CoGe3La (#107)
functional: revPBE
energy of formation: -0.58 eV per atom

TiNbMo2 (Fm-3m)
functional: r²SCAN
energy of formation: -0.08 eV per atom

IrKO2 (#194)
functional: GGA-PBEsol
remark: doubtful: two programs disagree under PBEsol
energy of formation: -0.99 eV per atom

Br3Cs2I3Mo (#156), 1 + 1 superlattice
functional: MS-PBEl
remark: doubtful: it includes the strain energy of another functional's geometry
energy of formation: -1.00 eV per atom

Ge4Rh4Y3 (#71)
functional: r²SCAN
energy of formation: -0.97 eV per atom

NTa3Zn2 (#213)
functional: r2SCAN+rVV10
energy of formation: -0.64 eV per atom

BaPtSrZn (#160)
functional: SevenNet-l3i5 (machine-learned potential)
energy of formation: -0.67 eV per atom

C2F2InO6Rb5 (#6)
functional: HSE
energy of formation: -1.88 eV per atom

SbZn (#194)
functional: r2SCAN+rVV10
energy of formation: 0.10 eV per atom
measured: SbZn (Pbca): formation enthalpy -15.8 kJ/mol, or -0.08188 eV/atom (298 K, drop solution calorimetry in liquid tin)

CsHO (#36)
functional: r2SCAN+D3
energy of formation: -1.45 eV per atom
measured: CsHO (Cmcm): formation enthalpy -417.2 kJ/mol (298 K)

CNb3 (#63)
functional: r²SCAN
energy of formation: -0.19 eV per atom

AgHfRhSn (#216)
functional: r²SCAN
energy of formation: -0.40 eV per atom

PTe (Cmcm)
functional: r2SCAN+rVV10
remark: doubtful: two programs disagree under rev-vdW-DF2
energy of formation: 0.44 eV per atom

C2Hf3N (#139)
functional: GGA-PBEsol
remark: doubtful: two programs disagree under PBEsol
energy of formation: -1.35 eV per atom

BaCuPS4 (#82)
functional: r²SCAN
energy of formation: -0.98 eV per atom

MgN2Ta (#123)
functional: HSE
remark: doubtful: it includes the strain energy of another functional's geometry
energy of formation: -1.14 eV per atom

Cs3F6Tl (#139)
functional: r²SCAN
energy of formation: -2.58 eV per atom

C13H10F2N2O3 (#2)
functional: r2SCAN+rVV10
energy of formation: -0.38 eV per atom

OS2Yb2 (#14)
functional: r²SCAN
energy of formation: -2.53 eV per atom

IrLaO6Sr2 (#148)
functional: r²SCAN
energy of formation: -2.50 eV per atom